First-principles data

DFT-r2SCAN gives SiO₂ (silica) (P2₁/c) a vibrational entropy at 50 K of 3.9 J/(mol K), a vibrational entropy at 100 K of 11.7 J/(mol K), a vibrational entropy at 200 K of 28.2 J/(mol K), a vibrational entropy at 298 K of 43.5 J/(mol K), a vibrational entropy at 600 K of 81.0 J/(mol K) and a vibrational entropy at 1000 K of 114.9 J/(mol K). In the lab, SiO2 (cristobalite) shows a standard entropy of 42.7 J/(mol K) (298 K). DFT-r2SCAN gives CrZrSe3 (R-3) a distance to the convex hull of 57 meV per atom, a crystal binding energy relative to isolated atoms of 4.53 eV/atom, an electronic density of states at the Fermi level N(EF) of 0.25 per eV per atom, an unrenormalized Sommerfeld coefficient γ0 of 3.00 mJ/(mol K²) and a density of 5.58 g/cc. DFT-PBEsol gives zircon-type calcium chromate (CaCrO4) an orientation-averaged linear thermal expansion coefficient αL(300 K) of 8.140 ppm/K, an α⊥c(300 K) of 4.907 ppm/K, a linear expansion coefficient α∥c at 300 K of 14.61 ppm/K, a Grüneisen γ(300 K) of 0.826, a molar heat capacity at constant pressure and 300 K of 110.88 J/(mol K) and an entropy at 298.15 K of 121.62 J/(mol K). Experiment gives CaCrO4 (I41/amd) a linear thermal expansion coefficient of 20.6 10⁻⁶/K (powder, along c, 298 to 848 K, variable-temperature X-ray diffraction) and a standard entropy of 134 J/(mol K) (single crystal, 298 K). r2SCAN+rVV10 gives Sb4Te3 (R-3m) a vibrational entropy at 50 K of 65.8 J/(mol K), a vibrational entropy at 100 K of 154.0 J/(mol K), a vibrational entropy at 200 K of 265.3 J/(mol K), a vibrational entropy at 298 K of 332.5 J/(mol K), a vibrational entropy at 600 K of 453.6 J/(mol K) and a vibrational entropy at 1000 K of 542.5 J/(mol K). DFT-r2SCAN predicts that BaMg₄Zn (Pmma) has a distance to the convex hull of 19 meV per atom, a crystal binding energy relative to isolated atoms of 1.83 eV/atom, an electronic density of states at the Fermi level N(EF) of 0.50 per eV per atom, an unrenormalized Sommerfeld coefficient γ0 of 7.08 mJ/(mol K²) and a density of 3.05 g/cc. DFT-r2SCAN predicts that PtGaTaO6 (P42nm) has a constant-volume heat capacity at 50 K of 21.6 J/(mol K), a constant-volume heat capacity at 100 K of 63.0 J/(mol K), a constant-volume heat capacity at 200 K of 126.9 J/(mol K), a constant-volume heat capacity at 298 K of 163.8 J/(mol K), a constant-volume heat capacity at 600 K of 205.2 J/(mol K) and a constant-volume heat capacity at 1000 K of 216.9 J/(mol K). DFT-r2SCAN gives GaGeTi (Cmcm) a distance to the convex hull of 17 meV per atom, a crystal binding energy relative to isolated atoms of 4.26 eV/atom, an electronic density of states at the Fermi level N(EF) of 0.50 per eV per atom, an unrenormalized Sommerfeld coefficient γ0 of 3.57 mJ/(mol K²) and a density of 6.66 g/cc. DFT-r2SCAN predicts that Mn5Ru3 (Pmmm) has a distance to the convex hull of 20 meV per atom, a crystal binding energy relative to isolated atoms of 4.50 eV/atom, an electronic density of states at the Fermi level N(EF) of 0.61 per eV per atom, an unrenormalized Sommerfeld coefficient γ0 of 11.52 mJ/(mol K²) and a density of 8.79 g/cc. DFT-r2SCAN gives Ba(BrO₃)₂ (barium bromate) (C2/c) a constant-volume heat capacity at 50 K of 55.8 J/(mol K), a constant-volume heat capacity at 100 K of 102.6 J/(mol K), a constant-volume heat capacity at 200 K of 148.5 J/(mol K), a constant-volume heat capacity at 298 K of 174.6 J/(mol K), a constant-volume heat capacity at 600 K of 207.0 J/(mol K) and a constant-volume heat capacity at 1000 K of 217.8 J/(mol K). r2SCAN, quasi-harmonic to first order, at constant pressure, with the electrons' part, if any gives ZrV(BO3)2 (R-3) a heat capacity at constant pressure at 300 K (r2SCAN) of 159 J/(mol K). DFT-r2SCAN gives CaGaIr (Imma) a distance to the convex hull of 41 meV per atom, a crystal binding energy relative to isolated atoms of 4.65 eV/atom, an electronic density of states at the Fermi level N(EF) of 0.43 per eV per atom, an unrenormalized Sommerfeld coefficient γ0 of 3.06 mJ/(mol K²), a density of 9.24 g/cc and a formation energy with SOC of -0.620 eV/atom. PBEsol+DMFT gives Al₃Rh (112̄0) (P6₃/mmc) (4.3 Å film) a Sommerfeld coefficient γ of 2.408 mJ/(mol K²). DFT-r2SCAN predicts that Sr4Ti4O11 (Amm2) has a distance to the convex hull of 35 meV per atom, a crystal binding energy relative to isolated atoms of 6.33 eV/atom, an electronic density of states at the Fermi level N(EF) of 0.22 per eV per atom, an unrenormalized Sommerfeld coefficient γ0 of 10.1 mJ/(mol K²) and a density of 4.97 g/cc. PBEsol+DMFT gives CNNb₂ (Cmc2₁) a Sommerfeld coefficient γ of 5.220 mJ/(mol K²). PBEsol+DMFT predicts that Ni₂Sc₂Si (Immm) (-2.25% biaxial strain in the (001) plane) has a Sommerfeld coefficient γ of 11.850 mJ/(mol K²). r2SCAN, quasi-harmonic to first order, at constant pressure, with the electrons' part, if any gives C₅Hf₈ (R3̄m) a heat capacity at constant pressure at 300 K (r2SCAN) of 266 J/(mol K). DFT-r2SCAN gives AlLa₃S₇Zn (P6₃) a vibrational entropy at 50 K of 40 J/(mol K), a vibrational entropy at 100 K of 124 J/(mol K), a vibrational entropy at 200 K of 268 J/(mol K), a vibrational entropy at 298 K of 372 J/(mol K), a vibrational entropy at 600 K of 570 J/(mol K) and a vibrational entropy at 1000 K of 721 J/(mol K). PBEsol+DMFT gives NbHf2Te3SSe2 (Cm) a Sommerfeld coefficient γ of 10.566 mJ/(mol K²). DFT-r2SCAN gives Au₂Pd₂Sr₅ (Cmce) a distance to the convex hull of 20 meV per atom, a crystal binding energy relative to isolated atoms of 3.32 eV/atom, an electronic density of states at the Fermi level N(EF) of 0.48 per eV per atom, an unrenormalized Sommerfeld coefficient γ0 of 10.17 mJ/(mol K²), a density of 6.38 g/cc and a formation energy with SOC of -0.644 eV/atom. DFT-r2SCAN predicts that N₂VW (P6̄2m) has an orientation-averaged linear thermal expansion coefficient αL(300 K) of 4.821 ppm/K, a Grüneisen γ(300 K) of 1.695, a molar heat capacity at constant pressure and 300 K of 74.16 J/(mol K) and an entropy at 298.15 K of 60.64 J/(mol K). DFT-r2SCAN gives PtSnSrZn₂ (Imm2) a distance to the convex hull of 79 meV per atom, a crystal binding energy relative to isolated atoms of 3.30 eV/atom, an electronic density of states at the Fermi level N(EF) of 0.48 per eV per atom, an unrenormalized Sommerfeld coefficient γ0 of 5.70 mJ/(mol K²), a density of 8.09 g/cc and a formation energy with SOC of -0.553 eV/atom. PBEsol+DMFT predicts that C₂MoY (P6₃/mmc) has a Sommerfeld coefficient γ of 3.868 mJ/(mol K²). DFT-r2SCAN predicts that Ca₂IrPd₃Si₄ (P4̄m2) has a distance to the convex hull of 55 meV per atom, a crystal binding energy relative to isolated atoms of 5.04 eV/atom, an electronic density of states at the Fermi level N(EF) of 0.35 per eV per atom, an unrenormalized Sommerfeld coefficient γ0 of 8.4 mJ/(mol K²), a density of 6.83 g/cc and a formation energy with SOC of -0.806 eV/atom. DFT-r2SCAN gives O₁₆Sn₇Ti (Immm) a volume V at T = 300 K of 11.98 A^3/atom, a mass density at 300 K of 6.56 g/cc, a B_static of 207 GPa, a 0 K bulk modulus of 201 GPa, a 300 K bulk modulus of 200 GPa and a Cp at 300 K of 446 J/(mol K).